Simulation summary

Formula, Space group, Case, Method, Remark, Atomic volume [Å3/atom], measured
Ta3Ir2PdGaAlIn, "Pm, No. 6", uniaxially strained by +1.5% along [001], PET-OMat-S (machine-learned potential), -, 16.6, -
Y2Pt9Cu, "P4/mmm, No. 123", -, r2SCAN, -, 16.3, -
Pt7Cu, Fm-3m, +3% biaxial strain in the (001) plane, MEAM (force field), -, 15.0, unstrained Pt7Cu (Fm-3m): volume = 14.77 Å³/atom (diffraction)
Ga7P2Bi2Sb3, R3m, -, r2SCAN+D3(BJ)-ATM, -, 26.8, -
Ag4MnTe4, "I-42m, No. 121", -, r2SCAN+rVV10, -, 28.4, -
BaRuRhP2, "I-4m2, No. 119", -, PET-MAD-S 1.6 (machine-learned potential), -, 20.0, -
Ba4Zn6F19, "I23, No. 197", -, r2SCAN, -, 14.6, -
WP, "I4_1md, No. 109", -, r2SCAN, -, 14.5, WP (Pnma): volume = 14.39 Å³/atom (diffraction)
W6GaSi, "Pmma, No. 51", -, r2SCAN, -, 15.2, -
C18H10F3NO6S4, "P-1, No. 2", under 2 GPa pressure, r2SCAN+D3(BJ), doubtful: the cell isn't fully relaxed, 10.3, "C18H10F3NO6S4 (P-1) at ambient pressure: volume = 11.74 Å³/atom (300 K, diffraction)"
CuNbGe, "I4/mmm, No. 139", -, PBEsol, -, 14.5, -
B19 TiPd, -, -, MACE-MPA-0 (machine-learned potential), -, 15.6, TiPd (Pm-3m): volume = 16.08 Å³/atom (diffraction)
MgHfSb, "P4/nmm, No. 129", -, LDA, -, 21.7, -
MoN, "Pm-3m, No. 221", -, SevenNet-0 (machine-learned potential), -, 11.7, MoN (P63mc): volume = 10.01 Å³/atom (diffraction)
V3Si2O8, "P2_1/c, No. 14", -, r2SCAN+U+rVV10, -, 10.8, -
C19H16O2, P-1, -, r2SCAN+rVV10, -, 9.2, -